Formula & Space group & Case & measured & Functional & Remark & Mean atomic volume [A^3/atom] \\
\hline
Sc$_{5}$Mg$_{4}$Ni & #123 & - & - & r2SCAN meta-GGA & - & 21.8 \\
MnPt5Sn & P4/mmm & - & - & r2SCAN meta-GGA & - & 16.8 \\
Fe$_{2}$Pd$_{9}$Bi & #139 & at p = 7.5 GPa & - & GGA-PBEsol & not the ground state & 14.4 \\
La2Te3 & Fddd & - & - & PET-OMat-S (machine-learned potential) & - & 42.0 \\
ordered Ba$_{0.5}$Ca$_{1.5}$Pd$_{3}$Cu & #160 & - & - & GGA-PBEsol & - & 18.4 \\
Ba2SrGa & P4/mmm & - & - & r2SCAN meta-GGA & - & 47.0 \\
InAl$_{2}$GaAsBi$_{3}$ & #6 & - & - & DFT-LDA & - & 29.8 \\
NaMn$_{11}$Ge$_{11}$O$_{32}$(CO$_{4}$) & #1 & - & - & HSE06 hybrid DFT & - & 11.8 \\
RaV$_{12}$S$_{16}$ & #8 & - & - & r2SCAN meta-GGA & - & 18.2 \\
nickel(II) niobate & #12 & - & NiNb2O6 (Pbcn): volume 11.16 Å³/atom (diffraction) & HSE06 hybrid DFT & - & 12.1 \\
Cd2Sn2P3Sb & C2 & - & - & DFT-LDA & - & 26.3 \\
Sn$_{2}$PtS$_{4}$Se$_{2}$ & #156 & - & - & HSE06+D3(BJ) & - & 21.1 \\
KAg$_{2}$SbSe$_{4}$ & #121 & - & - & r2SCAN meta-GGA & - & 28.9 \\
Cs$_{2}$MgSn$_{3}$Se$_{8}$ & #19 & - & volume 33.29 Å³/atom (293 K, diffraction) & AM05 & - & 36.5 \\
wurtzite indium monophosphide & - & - & InP (F-43m): volume 25.03 Å³/atom (diffraction) & MACE-MPA-0+D3(BJ) (machine-learned potential) & - & 25.9 \\
barium gallate & #182 & - & - & GGA-PBEsol & - & 15.7 \\